r2SCAN run on TiSnS3Te (P3m1), As substituting for Te, 1 in 4 finished: density of states within about 0.4 eV of the Fermi level = 0.152 states/eV per atom
r2SCAN+rVV10 run on Zr2GeSiTe2 (P-4m2) finished: formation energy = -0.9 eV/atom
RPBE run on Si3GeO8 (Immm) finished: mean electron effective mass = 0.46 m_e
EAM (force field) run on TaWMo2 (P2/m) finished: bulk modulus = 261 GPa
r2SCAN+D4 run on Hg2WO4 (C2/c) finished: net magnetic moment = 0.0 μB/atom
r2SCAN+rVV10 run on Na2ZnSe2 (Ibam) finished: Fröhlich coupling α of the electrons = 1.24, binding of the electrons' large polaron = 32.9 meV, Fröhlich coupling α of the holes = 2.88, binding of the holes' large polaron = 78.2 meV, mean energy of the longitudinal polar phonons = 26 meV, static permittivity behind the polarons = 10.2
PBE run on TaNb (Pm-3m) finished: transverse speed of sound in a polycrystal = 1.991 km/s, elastic Debye temperature = 254.3 K; vs experiment: TaNb (alloy, Im-3m): Debye temperature 239 K (calorimetric, T³ term of normal-state heat capacity)
r2SCAN+rVV10 run on Na2CeCl6 (R-3) finished: density = 2.70 g/cm³, energy above competing phases = 13 meV/atom, cohesive energy = 3.83 eV/atom
r2SCAN run on Na2Pd3In (R-3m) finished: shear modulus = 34 GPa, Young's modulus = 90 GPa
r2SCAN run on HfAuGa (P-6m2) finished: formation energy = -0.6 eV/atom
HSE06 run on Ag3In3Te4I4 (P-4) finished: computed least direct gap = 1.71 eV
r2SCAN run on Ca5Lu3As6 (R3) finished: net magnetic moment = 0.1 μB/atom